How well do first-principles methods describe spinel ZnFe2O4 (Fd-3m)?

Band gap
- calculated, mBJ, on the r2SCAN+U structure: 2.05 eV
- calculated, PBEsol with its own U and V, on the r2SCAN+U structure: 2.26 eV
- calculated, r2SCANh, on the r2SCAN+U structure: 2.29 eV
- calculated, HSE06 hybrid DFT: 2.42 eV
- calculated, r2SCAN+D4: 1.34 eV
- calculated, G0W0@HSE06: 3.71 eV
- calculated, r2SCAN0: 3.90 eV
- calculated, B3LYP, on the r2SCAN+U structure: 2.75 eV
- calculated, LAK, on the r2SCAN+U structure: 1.30 eV
- calculated, G0W0@r2SCAN with spin-orbit coupling, on the r2SCAN+U structure: 2.38 eV
- calculated, BLYP: 0.33 eV
- calculated, HSEsol: 2.25 eV
- calculated, GW (G0W0@r2SCAN): 2.38 eV
- calculated, G0W0@HSE06, on the r2SCAN+U structure: 3.71 eV
- expt.: 1.92 eV (spinel)
- expt.: 1.9 eV (optical gap, spinel, indirect)
- expt.: 1.96 eV

Lattice thermal conductivity at 300 K
- calculated, r2SCAN+U: 20 W/(m K)
- expt.: 6.28 W/(m K) (thermal conductivity, normal spinel, 298 K, approximate value)
- expt.: 0.04 W/(cm K), or 4 W/(m K) (thermal conductivity, ceramic, 300 K, sintered at 1300 C, longitudinal heat flow)
- expt.: 0.0406 W/(cm K), or 4.06 W/(m K) (thermal conductivity, ceramic, 293 K, sintered at 1300 C)

Debye temperature
- calculated, r2SCAN+U: 568 K
- expt.: 518.8 K (single crystal, from elastic constants, from ultrasonic elastic constants of Watanabe et al.)
- expt.: 565.6 K (from elastic constants, from ultrasonic elastic constants of Li et al.)

Shear modulus
- calculated, r2SCAN+D3: 70.5 GPa
- calculated, HSE06+D3: 78.9 GPa
- calculated, r2SCAN meta-GGA: 71 GPa
- calculated, r2SCAN+U: 75 GPa
- calculated, BEEF-vdW: 60.1 GPa
- calculated, revPBE: 57.5 GPa
- calculated, PBE+D3: 57 GPa
- calculated, HSE06 hybrid DFT: 79.1 GPa
- calculated, PBE0: 79.2 GPa
- calculated, BLYP: 58 GPa
- calculated, r2SCAN+rVV10: 69.8 GPa
- calculated, DFT (PBE): 57.5 GPa
- calculated, revPBE+D3: 56.8 GPa
- calculated, PBE+U: 66.4 GPa
- expt.: 62.5 GPa (single crystal, Hill average of ultrasonic elastic constants of Watanabe et al.)

Longitudinal speed of sound
- calculated, r2SCAN+U: 7.32 km/s
- expt.: 7.276 km/s (Hill average of ultrasonic elastic constants of Li et al.)
- expt.: 6.918 km/s (single crystal, Hill average of ultrasonic elastic constants of Watanabe et al.)